Computed values

- Y<sub>2</sub>Zn<sub>3</sub>In (Fmmm): r2SCAN meta-GGA E_above_hull 31 meV per atom, crystal binding energy relative to isolated atoms 3.00 eV/atom, DOS at the Fermi level 0.54 per eV per atom, Sommerfeld parameter γ from the bare DOS at E<sub>F</sub> 7.62 mJ/(mol K²), crystallographic density D<sub>x</sub> 6.33 g/cm³
- Ni<sub>4</sub>CdSb (C2/m): PBEsol+DMFT Sommerfeld constant 14.898 mJ/(mol K²)
- SrCaNi<sub>2</sub>In<sub>4</sub> (Amm2): r2SCAN meta-GGA E_above_hull 35 meV per atom, crystal binding energy relative to isolated atoms 3.27 eV/atom, DOS at the Fermi level 0.44 per eV per atom, Sommerfeld parameter γ from the bare DOS at E<sub>F</sub> 8.32 mJ/(mol K²), crystallographic density D<sub>x</sub> 6.55 g/cm³
- half-Heusler FeTiTe: r2SCAN meta-GGA Cv (T = 50 K) 11.4 J/(mol K), Cv (T = 100 K) 36.3 J/(mol K), Cv (T = 200 K) 60.6 J/(mol K), Cv (T = 298 K) 67.8 J/(mol K), Cv (T = 600 K) 72.9 J/(mol K), Cv (T = 1000 K) 74.1 J/(mol K)
- ordered MgS<sub>0.2</sub>Te<sub>0.8</sub> (I-4m2): PET-OMAD-S (machine-learned potential) lowest zone-center optical phonon frequency (negative if imaginary) 37.22 1/cm, mean coefficient of linear thermal expansion at T = 300 K 2.825 ×10⁻⁶ K⁻¹, mode-averaged Grüneisen parameter at T = 300 K 0.255, constant-pressure heat capacity (Cp) at 300 K 46.58 J/(mol K), entropy at 298.15 K 74.92 J/(mol K)
- Ba<sub>4</sub>RhO<sub>6</sub> (R-3c): r2SCAN meta-GGA Cv (T = 50 K) 65 J/(mol K), Cv (T = 100 K) 132 J/(mol K), Cv (T = 200 K) 209 J/(mol K), Cv (T = 298 K) 240 J/(mol K), Cv (T = 600 K) 265 J/(mol K), Cv (T = 1000 K) 271 J/(mol K)
- SrMg(SO<sub>4</sub>)<sub>2</sub> (R-3): r2SCAN meta-GGA phonon entropy S<sub>ph</sub>(50 K) 16 J/(mol K), phonon entropy S<sub>ph</sub>(100 K) 59 J/(mol K), phonon entropy S<sub>ph</sub>(200 K) 143 J/(mol K), phonon entropy S<sub>ph</sub>(298 K) 212 J/(mol K), phonon entropy S<sub>ph</sub>(600 K) 372 J/(mol K), phonon entropy S<sub>ph</sub>(1000 K) 510 J/(mol K)
- rutile NiF2 (P42/mnm): r2SCAN+U Cv (T = 50 K) 8.1 J/(mol K), Cv (T = 100 K) 26.7 J/(mol K), Cv (T = 200 K) 51.9 J/(mol K), Cv (T = 298 K) 62.4 J/(mol K), Cv (T = 600 K) 71.4 J/(mol K), Cv (T = 1000 K) 73.5 J/(mol K); vs lab value: heat capacity 15.31 cal/(mol K) (298 K)
- RbAmS<sub>4</sub> (P4/nbm): r2SCAN+rVV10 E_above_hull 2 meV per atom, crystal binding energy relative to isolated atoms 3.91 eV/atom, DOS at the Fermi level 0.46 per eV per atom, Sommerfeld parameter γ from the bare DOS at E<sub>F</sub> 6.48 mJ/(mol K²), crystallographic density D<sub>x</sub> 5.15 g/cm³, formation energy with SOC -1.305 eV/atom
- (10-10)-oriented RhNiP surface (P-62m), slab thickness = 5.1 Å: PBEsol+DMFT Sommerfeld constant 4.839 mJ/(mol K²)
- π-erbium borate (ErBO3): r2SCAN meta-GGA phonon entropy S<sub>ph</sub>(50 K) 4.5 J/(mol K), phonon entropy S<sub>ph</sub>(100 K) 18.0 J/(mol K), phonon entropy S<sub>ph</sub>(200 K) 47.5 J/(mol K), phonon entropy S<sub>ph</sub>(298 K) 75.0 J/(mol K), phonon entropy S<sub>ph</sub>(600 K) 140.5 J/(mol K), phonon entropy S<sub>ph</sub>(1000 K) 198.0 J/(mol K)
- hafnium monosilicide (HfSi) (Cmcm): PET-OMAD-S (machine-learned potential) lowest zone-center optical phonon frequency (negative if imaginary) 111.7 1/cm, mean coefficient of linear thermal expansion at T = 300 K 8.784 ×10⁻⁶ K⁻¹, mode-averaged Grüneisen parameter at T = 300 K 1.692, constant-pressure heat capacity (Cp) at 300 K 45.12 J/(mol K), entropy at 298.15 K 57.28 J/(mol K)
- Mo2Pd3Au3 (Pmmn), 2 + 2 superlattice: PBEsol+DMFT Sommerfeld constant 40.888 mJ/(mol K²)
- ZrBeGe (P6<sub>3</sub>/mmc): r2SCAN meta-GGA E_above_hull 0.0 meV per atom, crystal binding energy relative to isolated atoms 5.17 eV/atom, DOS at the Fermi level 0.11 per eV per atom, Sommerfeld parameter γ from the bare DOS at E<sub>F</sub> 0.81 mJ/(mol K²), crystallographic density D<sub>x</sub> 6.33 g/cm³
- Nb5MoMn4 (P4/mmm): r2SCAN meta-GGA crystal binding energy relative to isolated atoms 5.05 eV/atom, DOS at the Fermi level 0.45 per eV per atom, Sommerfeld parameter γ from the bare DOS at E<sub>F</sub> 10.6 mJ/(mol K²), crystallographic density D<sub>x</sub> 8.79 g/cm³
- Ti<sub>3</sub>Mo<sub>3</sub>N<sub>4</sub> (P4mm): PBEsol+DMFT Sommerfeld constant 16.44 mJ/(mol K²)
- a-Ta<sub>0.74</sub>Si<sub>0.26</sub>O<sub>2.37</sub>: r2SCAN+rVV10 (remark: a learned potential made the glass) vibrational entropy at 300 K 2.31 k_B per atom, zero-point energy 79.4 meV per atom
- ZrNiIrGa (I-4m2): r2SCAN meta-GGA E_above_hull 79 meV per atom, crystal binding energy relative to isolated atoms 5.74 eV/atom, DOS at the Fermi level 0.40 per eV per atom, Sommerfeld parameter γ from the bare DOS at E<sub>F</sub> 3.76 mJ/(mol K²), crystallographic density D<sub>x</sub> 11.39 g/cm³, formation energy with SOC -0.653 eV/atom
- Y<sub>3</sub>Pd<sub>8</sub>Zn (R3m): r2SCAN meta-GGA E_above_hull 146 meV per atom, crystal binding energy relative to isolated atoms 4.61 eV/atom, DOS at the Fermi level 0.40 per eV per atom, Sommerfeld parameter γ from the bare DOS at E<sub>F</sub> 11.3 mJ/(mol K²), crystallographic density D<sub>x</sub> 9.03 g/cm³
- Sr<sub>3</sub>Ga<sub>3</sub>Ge<sub>2</sub>NbO<sub>14</sub> (P321): r2SCAN meta-GGA phonon entropy S<sub>ph</sub>(50 K) 37 J/(mol K), phonon entropy S<sub>ph</sub>(100 K) 133 J/(mol K), phonon entropy S<sub>ph</sub>(200 K) 327 J/(mol K), phonon entropy S<sub>ph</sub>(298 K) 483 J/(mol K), phonon entropy S<sub>ph</sub>(600 K) 826 J/(mol K), phonon entropy S<sub>ph</sub>(1000 K) 1104 J/(mol K)
- ordered Zr<sub>2.5</sub>Ti<sub>0.5</sub>Si<sub>2</sub> (P4/m): PBEsol+DMFT Sommerfeld constant 10.555 mJ/(mol K²)
- trigonal barium silicide (BaSi2), under an applied pressure of 1 GPa: PET-OMAD-S (machine-learned potential) lowest zone-center optical phonon frequency (negative if imaginary) 144.4 1/cm, mean coefficient of linear thermal expansion at T = 300 K 10.35 ×10⁻⁶ K⁻¹, α<sub>⊥c</sub>(300 K) 8.666 ×10⁻⁶ K⁻¹, linear expansion coefficient α<sub>∥c</sub> at 300 K 13.72 ×10⁻⁶ K⁻¹, mode-averaged Grüneisen parameter at T = 300 K 1.086, constant-pressure heat capacity (Cp) at 300 K 68.73 J/(mol K); vs lab value: BaSi2 (Pnma) at ambient pressure: linear thermal expansion coefficient 8.4 10⁻⁶/K (300 to 1373 K), linear thermal expansion coefficient 8.2 10⁻⁶/K (293 to 923 K)
- AgZn14Al (Amm2): r2SCAN meta-GGA E_above_hull 28 meV per atom, crystal binding energy relative to isolated atoms 1.68 eV/atom, DOS at the Fermi level 0.21 per eV per atom, Sommerfeld parameter γ from the bare DOS at E<sub>F</sub> 7.7 mJ/(mol K²), crystallographic density D<sub>x</sub> 7.37 g/cm³
- Cd4As5P3 (P2): PET-OMAD-S (machine-learned potential) mean coefficient of linear thermal expansion at T = 300 K 9.362 ×10⁻⁶ K⁻¹, mode-averaged Grüneisen parameter at T = 300 K 0.726, constant-pressure heat capacity (Cp) at 300 K 280.7 J/(mol K), entropy at 298.15 K 440.5 J/(mol K)
- SrCuGe (Imm2): r2SCAN meta-GGA E_above_hull 70 meV per atom, crystal binding energy relative to isolated atoms 3.60 eV/atom, DOS at the Fermi level 0.31 per eV per atom, Sommerfeld parameter γ from the bare DOS at E<sub>F</sub> 2.19 mJ/(mol K²), crystallographic density D<sub>x</sub> 5.69 g/cm³
- Sr2IrPd3Sb4 (P-4m2): r2SCAN meta-GGA E_above_hull 46 meV per atom, crystal binding energy relative to isolated atoms 4.06 eV/atom, DOS at the Fermi level 0.53 per eV per atom, Sommerfeld parameter γ from the bare DOS at E<sub>F</sub> 12.5 mJ/(mol K²), crystallographic density D<sub>x</sub> 8.40 g/cm³, formation energy with SOC -0.731 eV/atom
- La<sub>3</sub>Zn<sub>2</sub>Si<sub>2</sub> (Immm): r2SCAN meta-GGA E_above_hull 0.0 meV per atom, crystal binding energy relative to isolated atoms 4.10 eV/atom, DOS at the Fermi level 0.41 per eV per atom, Sommerfeld parameter γ from the bare DOS at E<sub>F</sub> 6.72 mJ/(mol K²), crystallographic density D<sub>x</sub> 5.73 g/cm³
- ZnRh2In (Fm-3m): PBEsol+DMFT Sommerfeld constant 3.564 mJ/(mol K²)
- nickel diselenide (NiSe2) (P-3m1): PBEsol+DMFT Sommerfeld constant 3.411 mJ/(mol K²); vs lab value: NiSe2 (Pa-3): Sommerfeld coefficient 8.49 mJ/(mol K²) (by heat capacity)
- ScPt<sub>2</sub> (I4<sub>1</sub>/amd): r2SCAN meta-GGA E_above_hull 0.0 meV per atom, crystal binding energy relative to isolated atoms 6.35 eV/atom, DOS at the Fermi level 0.35 per eV per atom, Sommerfeld parameter γ from the bare DOS at E<sub>F</sub> 2.52 mJ/(mol K²), crystallographic density D<sub>x</sub> 14.77 g/cm³, formation energy with SOC -1.186 eV/atom
- anti-K2NiF4-type Ca<sub>4</sub>P<sub>2</sub>O: r2SCAN meta-GGA lowest zone-center optical phonon frequency (negative if imaginary) 105.1 1/cm, mean coefficient of linear thermal expansion at T = 300 K 14.43 ×10⁻⁶ K⁻¹, α<sub>⊥c</sub>(300 K) 10.90 ×10⁻⁶ K⁻¹, linear expansion coefficient α<sub>∥c</sub> at 300 K 21.48 ×10⁻⁶ K⁻¹, mode-averaged Grüneisen parameter at T = 300 K 1.683, constant-pressure heat capacity (Cp) at 300 K 160.79 J/(mol K)
- RuCo<sub>4</sub>Ga<sub>3</sub> (P4/mmm): PBEsol+DMFT Sommerfeld constant 28.248 mJ/(mol K²)